First-principles data

trigonal Zn2MgS2Te (P3m1) | r²SCAN | cell parameter a 4.056 Å | c lattice constant 9.889 Å | density 4.087 g cm⁻³ | mean nearest-neighbour distance 2.425 Å
orthorhombic SrH4N2 (Fddd), Sc_Sr, 1 in 4 | r²SCAN | cell parameter a 7.346 Å | b 7.538 Å | c lattice constant 11.10 Å | mean dopant-site bond length (CN = 14) 2.521 Å | per-atom volume change ΔV/V0 -6.540 %
cubic InPdTi6 (Pm-3), Co_Pd, 1 in 4 | r²SCAN | cell parameter a 5.117 Å | mean dopant-site bond length (CN = 12) 2.782 Å | per-atom volume change ΔV/V0 -0.981 %
hexagonal SnZrHfN (P-6m2) | r²SCAN | cell parameter a 3.280 Å | c lattice constant 14.56 Å
UNi4Zn (F-43m) | PBEsol | cell parameter a 6.764 Å; vs expt.: a = 6.813 Å (powder, X-ray diffraction)
tetragonal LaSi2NbO8 (I-4m2) | r²SCAN | cell parameter a 6.897 Å | c lattice constant 5.990 Å | density 4.848 g cm⁻³ | mean nearest-neighbour distance 1.740 Å
trigonal Mo4W2Ta3 (P-3m1), Mn_Ta (14-fold site), 1 in 12 | r²SCAN | cell parameter a 4.502 Å | c lattice constant 8.297 Å | mean dopant-site bond length (CN = 14) 2.913 Å | per-atom volume change ΔV/V0 -0.984 %
rhombohedral Sn2LiAs2 (R-3m) | rVV10 | cell parameter a 4.087 Å | c lattice constant 25.716 Å
rhombohedral NiBa3O4 (R-3c), Zn_Ni, 1 in 4 | HSE06 | cell parameter a 7.852 Å | c lattice constant 16.62 Å | mean dopant-site bond length (CN = 3) 1.878 Å | per-atom volume change ΔV/V0 0.275 %
orthorhombic ordered In0.5Ga0.5N (Pmc21) | HSE06 | cell parameter a 3.343 Å | b 11.65 Å | c lattice constant 5.457 Å | density 6.642 g cm⁻³ | mean nearest-neighbour distance 1.993 Å | shortest interatomic distance 1.938 Å
monoclinic Cu11Co (C2/m) | r²SCAN | cell parameter a 8.396 Å | b 7.615 Å | c lattice constant 4.377 Å | density 9.143 g cm⁻³ | mean nearest-neighbour distance 2.526 Å | β (conventional cell) 100.3 deg
orthorhombic BeSiN2 (Pna21), +0.8% biaxial strain in the (001) plane | r²SCAN | cell parameter a 5.010 Å | b 5.787 Å | c lattice constant 4.662 Å | density 3.199 g cm⁻³ | mean nearest-neighbour distance 1.750 Å | shortest center-to-vertex distance in the Be coordination polyhedron 1.772 Å; vs expt.: BeSiN2 (Pna21): a = 4.977, b = 5.747, c = 4.674 Å (diffraction, on the paper's own axes); unstrained BeSiN2 (Pna21): density 3.24 g/cm³ (298 K, X-ray)
PtCoO2 (R-3m), Ni substituting for Co, 1 in 7 | r²SCAN | cell parameter a 2.825 Å | c lattice constant 17.88 Å | mean dopant-site bond length (CN = 6) 1.959 Å | per-atom volume change ΔV/V0 0.706 %
chalcopyrite AlAgSe2 | revTPSS | cell parameter a 6.000 Å | c lattice constant 10.912 Å; vs expt.: a = 5.968, c = 10.77 Å (chalcopyrite, 298 K)
trigonal ordered PtSe1.5Te0.5 (P3m1), at 2 GPa | r2SCAN+D3(BJ) | cell parameter a 3.815 Å | c lattice constant 9.873 Å | density 10.07 g cm⁻³ | mean nearest-neighbour distance 2.551 Å | shortest center-to-vertex distance in the Se coordination polyhedron 2.526 Å | maximum first-shell bond length around selenium 2.553 Å
PdNi2B (Cmcm), Cl substituting for B, 1 in 6 | r²SCAN | cell parameter a 3.078 Å | b 8.398 Å | c lattice constant 6.631 Å | mean dopant-site bond length (CN = 9) 2.371 Å | per-atom volume change ΔV/V0 4.420 %
rhombohedral ordered Mg0.4Zn0.6S (R3m) | HSE06 | cell parameter a 3.899 Å | c lattice constant 47.93 Å | density 3.198 g cm⁻³ | mean nearest-neighbour distance 2.373 Å | shortest center-to-vertex distance in the Mg coordination polyhedron 2.412 Å | maximum first-shell bond length around magnesium 2.455 Å
trigonal TaTiZr2S8 (P-3m1) | rev-vdW-DF2 | cell parameter a 3.515 Å | c lattice constant 23.10 Å | density 4.485 g cm⁻³ | mean nearest-neighbour distance 2.508 Å
A15 PdV3, W_Pd, 1 in 8 | r²SCAN | cell parameter a 4.787 Å | mean dopant-site bond length (CN = 12) 2.666 Å | per-atom volume change ΔV/V0 0.413 %
orthorhombic ZnHoCsTe3 (Cmcm) | optB88-vdW | cell parameter a 4.400 Å | b 16.751 Å | c lattice constant 11.635 Å; vs expt.: a = 4.376, b = 16.721, c = 11.582 Å (153 K, X-ray diffraction, on the paper's own axes)
HfAg (P4/nmm) | rVV10 | cell parameter a 3.459 Å | c lattice constant 6.671 Å
rhombohedral Cu2NiBa (R3m) | r²SCAN | cell parameter a 4.196 Å | c lattice constant 16.14 Å | density 6.539 g cm⁻³ | mean nearest-neighbour distance 2.557 Å
tetragonal GeSe2 (I-42d) | r²SCAN | cell parameter a 5.947 Å | c lattice constant 9.543 Å | density 4.537 g cm⁻³ | mean nearest-neighbour distance 2.372 Å | Ge–neighbour distance averaged over the 4 closest atoms 2.372 Å; vs expt.: a = 5.731, c = 9.691 Å (powder X-ray diffraction); GeSe2 (layered, α-GeS2 type, P21/c): density 4.39 g/cm³
monoclinic Hg3Tl2Se4 (C2/c) | HSE06+D3 | cell parameter a 11.805 Å | b 6.933 Å | c lattice constant 13.033 Å | angle between the a and c axes 116.18 deg